First-principles data

As measured, Cr2B (Fddd) has a Sommerfeld coefficient of 11.1 mJ/(mol K²) (from 2 to 10 K, from the heat capacity, on a polycrystal). As measured, Cr2B (phase not stated) has a density of 6.53 g/cm³. According to r2SCAN meta-GGA, Cr2B (space group C2/m) has an energy above hull of 115 meV/atom, a cohesive energy of 4.56 eV/atom, a states at Fermi level of 0.65 per eV per atom, an unenhanced Sommerfeld coefficient of 4.59 mJ/(mol K²) and a density of 6.81 g/cm³. According to r2SCAN meta-GGA, tetragonal CaAg4In8 (space group #139) has an energy above hull of 45 meV/atom, a cohesive energy of 2.66 eV/atom, a states at Fermi level of 0.30 per eV per atom, an unenhanced Sommerfeld coefficient of 9.2 mJ/(mol K²) and a density of 7.83 g/cm³. According to r2SCAN meta-GGA, tetragonal La2RuIrP2O2 (space group #115) has an energy above hull of 0.0 meV/atom, a cohesive energy of 6.47 eV/atom, a states at Fermi level of 0.15 per eV per atom, an unenhanced Sommerfeld coefficient of 2.80 mJ/(mol K²), a density of 7.94 g/cm³ and a formation energy with spin-orbit coupling of -2.251 eV/atom. At the r2SCAN meta-GGA level, monoclinic Sc6GaSe3S2 (space group #12) shows an energy above hull of 51 meV/atom, a cohesive energy of 5.10 eV/atom, a states at Fermi level of 0.49 per eV per atom, an unenhanced Sommerfeld coefficient of 13.7 mJ/(mol K²) and a density of 4.52 g/cm³.